First-principles data

O'3-NaNiO2 [C2/m] was studied in PBE0, where its calculated band gap equals 3.20 eV. Within HSE06, triclinic C14H13NO5 [P-1] is found to have a calculated band gap of 3.65 eV. Within HSE06, trigonal Fe-In-Ga compound Fe4InGa [P-3m1] ((2+2) SL) is found to have a calculated band gap of 0.00 eV. In the lab, LaOBr (P4/nmm) shows an optical gap of 5.35 eV (powder, diffuse reflectance edge). LaOBr [P4/nmm] was studied in evGW0@PBEsol, where its calculated band gap equals 7.38 eV. In the lab, BaBiO2Cl (Cmcm) shows a band gap of 3.71 eV (powder, UV-vis diffuse reflectance). orthorhombic BaBiO2Cl [Cmcm] was studied in r²SCAN, where its calculated band gap equals 3.70 eV. Within rev-vdW-DF2, orthorhombic Ta-Nb-W-Ag compound Ta2NbWAg2 [Cmmm] is found to have a calculated band gap of 0.00 eV. orthorhombic strontium palladium germanide SrPd3Ge [Imma] was studied in r2SCAN+rVV10, where its calculated band gap equals 0.00 eV. cubic Li-Ta-Ir-Al compound LiTaIrAl [F-43m] (at p = 4 GPa) was studied in PBEsol, where its calculated band gap equals 0.40 eV.